Calculated properties

| Crystal | Symmetry | System | Functional | Remark | Result | expt. |
|---|---|---|---|---|---|---|
| C1 N2 Ti3 | I4/mmm | - | optB88-vdW | - | density of states within about 0.2 eV of the Fermi level 0.352 states/eV per atom | - |
| InTe | R3m | sheet, 2 layers | SevenNet-0+D3(BJ) (machine-learned potential) | - | cleavage energy 0.34 J/m2 | - |
| AlRu | P63/mmc | on the lattice of AlCu | PBEsol | - | resistivity from phonons at 300 K (in the basal plane) 21.73 μΩ cm; resistivity from phonons at 300 K (along c) 4.396 μΩ cm; electron-phonon coupling constant λ 0.372; electrons' mean free path at 300 K 6.832 nm | unstrained AlRu (Pm-3m): resistivity = 14.3 μΩ cm (polycrystal, 300 K, van der Pauw) |
| Al1 As3 Ga1 In1 | Imm2 | - | PBEsol | - | formation energy -0.30 eV/atom | - |
| Ba1 H3 Pd1 | Pm-3m | - | r²SCAN | - | density 6.54 g/cm³; energy above competing phases 21 meV/atom; cohesive energy 3.17 eV/atom; states at Fermi level 0.15 per eV per atom | - |
| Ca2Ni3Ge2Si2 | P-4m2 | - | r²SCAN | - | density 4.94 g/cm³; energy above competing phases 81 meV/atom; cohesive energy 4.45 eV/atom; states at Fermi level 0.51 per eV per atom | - |
| vanadium | Im-3m | +0.5% (001) biaxial strain | PBEsol | doubtful | resistivity at 300 K 24.2 μΩ cm | unstrained V (Im-3m): resistivity = 20 μΩ cm (293 K) |
| 3R-molybdenum diselenide | - | two-dimensional (2D) nanosheet, 3-layer stack | PBE+D3(BJ) | - | cleavage energy 0.58 J/m2 | - |